Computed values

Calculations on Y2Ti2Ge2C [I4/mmm] with r2SCAN yield an average volume per atom of 18.7 Å3/atom.
With r2SCAN, we obtain for Ho2Al3Ge4 [Cmce] an average volume per atom of 19.0 Å3/atom.
Calculations on Rb5H4Cl [Immm] with r2SCAN yield an average volume per atom of 29.5 Å3/atom.
Calculations on La3Al15Ti5O37 [Cc] with PBEsol yield an average volume per atom of 10.4 Å3/atom. Measurements on it find a volume of 9.93 Å³/atom (293 K, diffraction).
Calculations on Sr3PtSn3 [C2/m] with r2SCAN yield an average volume per atom of 30.3 Å3/atom.
Calculations on MnAu4 [C2/m] with r2SCAN yield an average volume per atom of 17.3 Å3/atom.
With r2SCAN, we obtain for Cs2PdAuO4 [Amm2] an average volume per atom of 24.4 Å3/atom.
Calculations on La3RuIn [P63/mmc] with r2SCAN yield an average volume per atom of 30.1 Å3/atom.
With PET-OMat-S (machine-learned potential), we obtain for In8Al2P8BiSb [Pm] (+1% equibiaxial strain in (010)) an average volume per atom of 27.8 Å3/atom.
With HSE06, we obtain for TlAuS2 [Pnnm] an average volume per atom of 27.2 Å3/atom.
Calculations on Cu3Nb2N3S [P1] with r2SCAN+rVV10 yield an average volume per atom of 11.9 Å3/atom.
With PET-OMat-S (machine-learned potential), we obtain for InGaB4As6 [Cm] an average volume per atom of 17.5 Å3/atom.
Calculations on CaNbVIr2 [I-4m2] with r2SCAN yield an average volume per atom of 19.4 Å3/atom.
Calculations on ZnCd3Sb4P4 [P1] with MACE-MPA-0 (machine-learned potential) yield an average volume per atom of 26.8 Å3/atom.
With HSE06, we obtain for MoPtGe [Pnma] an average volume per atom of 15.0 Å3/atom.
With PBEsol, we obtain for Sr2CaBi2 [Cmc21] an average volume per atom of 36.7 Å3/atom.
With r2SCAN+SOC, we obtain for PbGeTe4 [I422] an average volume per atom of 31.3 Å3/atom.
With r2SCAN, we obtain for YCo2Ge2 [P4/nmm] an average volume per atom of 15.8 Å3/atom.
With r2SCAN, we obtain for SrZr2O5 [Cmme] an average volume per atom of 13.9 Å3/atom.
With r2SCAN+rVV10, we obtain for CsTiCl5 [Imm2] an average volume per atom of 36.8 Å3/atom.
Calculations on Y4PtGa3 [Imm2] (pressure: 0.5 GPa) with r2SCAN yield an average volume per atom of 23.3 Å3/atom.
Calculations on LaY2O4I [P4/mmm] with r2SCAN+D3(BJ)-ATM yield an average volume per atom of 18.9 Å3/atom.
With r2SCAN, we obtain for Ba4Pt3 [I-43d] an average volume per atom of 32.3 Å3/atom.
With PBEsol, we obtain for LaNiGe [I41md] an average volume per atom of 20.4 Å3/atom.
With r2SCAN, we obtain for K3TbDy2O6 [C2/m] an average volume per atom of 16.1 Å3/atom.
Calculations on MgPb2Zn2Se5 [I-4m2] with vdW-DF3-opt2 yield an average volume per atom of 29.2 Å3/atom.
With PET-OMAD-S (machine-learned potential), we obtain for CaSbN [P21/m] an average volume per atom of 20.1 Å3/atom.
Calculations on MgIrGa [I4mm] (+1% equibiaxial strain in (001)) with r2SCAN yield an average volume per atom of 15.2 Å3/atom.
Calculations on Ti2MoWGe4Si4 [C222] with PET-OMat-S (machine-learned potential) yield an average volume per atom of 14.7 Å3/atom.
Calculations on Cs4Ni3O5(O2) [C2/m] with r2SCAN+U yield an average volume per atom of 23.0 Å3/atom.
Calculations on Ir2ZnGa [Fm-3m] with TM yield an average volume per atom of 13.5 Å3/atom.
With r2SCAN, we obtain for Ba20PtRu11O48 [Pm] an average volume per atom of 16.0 Å3/atom.